Task: estimate the hybrid DFT (HSE06) result for the Sr₂Ni₃ (110) surface [Cmce] (film thickness 4.5 Å).
Answer: calculated E_gap 0.00 eV

Task: estimate the r2SCAN+D3(BJ) result for GaBNAs [P6̄m2] (+1% equibiaxial strain in (0001), other strain components zero).
Answer: calculated E_gap 0.32 eV

Q: What does HSE06+D3 give for Pr2SeS2 [Pnma] (remark: 4f levels left out)?
A: The calculated E_gap is 1.11 eV.

Task: estimate the DFT (r2SCAN) result for gamma-ZrNiH₃.
Answer: calculated E_gap 0.00 eV

Q: What does hybrid DFT (HSE06) give for Ag₂ZnF₈ [P4/mcc]?
A: The calculated E_gap is 3.05 eV.

Q: What does DD-RSH-CAM give for Zn₂ZrO₄ [C2/m]?
A: The calculated E_gap is 6.06 eV.

Task: estimate the DFT (PBEsol) result for Hf₃WC₄ [Pm3̄m].
Answer: calculated E_gap 0.00 eV

Task: estimate the DFT (r2SCAN) result for Ba₇Pd₄Pt [Cm].
Answer: calculated E_gap 0.00 eV

Task: estimate the hybrid DFT (HSE06) result for CuInPbTe₃Se [P1] (cell parameters taken from CuInSnTe₃Se) (remark: doubtful).
Answer: calculated E_gap 0.39 eV

Q: What does hybrid DFT (HSE06) give for Zn3STe2 [Imm2]?
A: The calculated E_gap is 2.12 eV.

Q: What does HSE06+D3 give for ErAgS₂ [I4₁md] (remark: 4f levels left out)?
A: The calculated E_gap is 1.91 eV.

Q: What does r2SCAN+rVV10 give for Th₃AuAsSe [Imm2]?
A: The calculated E_gap is 0.00 eV.

In experiments on PdTe2 (P-3m1), the band gap is 0 eV (a metal, no gap).
Task: estimate the hybrid DFT (HSE06) result for PdTe₂ [P3̄m1].
Answer: calculated E_gap 0.00 eV

In the lab, unstrained CsCdCl3 (P63/mmc) shows an optical gap of 4.75 eV (optical absorption).
Task: estimate the DFT (r2SCAN) result for cubic CsCdCl₃ (ε_biax = +1.5% in the (001) plane).
Answer: calculated E_gap 2.38 eV

Task: estimate the DFT (PBEsol) result for TaNi₇ [P6̄m2].
Answer: calculated E_gap 0.00 eV

Q: What does N12-SX give for the KYO₂ (112̄0) surface [P6₃/mmc] (film thickness 6.9 Å)?
A: The calculated E_gap is 2.86 eV.

Task: estimate the r2SCAN+rVV10 result for C₁₆H₉ClF₃N₃O₂ [Pc].
Answer: calculated E_gap 3.21 eV

Q: What does r2SCAN+rVV10 give for TaNbB [Cmcm]?
A: The calculated E_gap is 0.00 eV.

Task: estimate the hybrid DFT (HSE06) result for Tl₃TmBi₂Te₆ [C2/m] (remark: 4f levels left out).
Answer: calculated E_gap 1.03 eV

Task: estimate the DFT (r2SCAN) result for La3Th2UN6 [C2/m].
Answer: calculated E_gap 0.00 eV

Q: What does hybrid DFT (HSE06) give for Y₆TiF₂₂ [P1̄]?
A: The calculated E_gap is 6.09 eV.

Task: estimate the DFT (r2SCAN) result for Rb4Pt3S5 [P63/mcm].
Answer: calculated E_gap 1.78 eV

Task: estimate the hybrid DFT (HSE06) result for C9H14ClNO4 [P-1].
Answer: calculated E_gap 5.44 eV

Q: What does G₀W₀@HSE06 give for ZnAl₂O₄ spinel [Fd3̄m] (at the r²SCAN equilibrium geometry)?
A: The calculated E_gap is 7.60 eV.

Q: What does MS2 give for Ba₂Al₂O₅ [P4/mmm]?
A: The calculated E_gap is 1.28 eV.

Q: What does BEEF-vdW give for the Rh₃Al (100) surface [I4/mmm] (film thickness 3.8 Å)?
A: The calculated E_gap is 0.00 eV.

Task: estimate the hybrid DFT (HSE06) result for HgTiI₃ [P6̄c2].
Answer: calculated E_gap 1.06 eV

Q: What does DFT (r2SCAN) give for Ba₄Sr₃MgGe₄ [Pm] (ε_biax = +0.75% in the (001) plane)?
A: The calculated E_gap is 0.34 eV.

Q: What does hybrid DFT (HSE06) give for a disordered solid solution of Hf₀.₇₃₃Ti₀.₂₆₇S₃ [P2₁/m]?
A: The calculated E_gap is 1.69 eV.

Task: estimate the hybrid DFT (HSE06) result for Sc₂RuPd [P4/mmm] (cell parameters taken from Sc₂RuNi).
Answer: calculated E_gap 0.00 eV

Q: What does hybrid DFT (HSE06) give for orthorhombic BaBr2 [Pnma]?
A: The calculated E_gap is 5.54 eV.

Q: What does hybrid DFT (HSE06) give for Sr₂RuSbO₆ [P2₁/c]?
A: The calculated E_gap is 1.96 eV.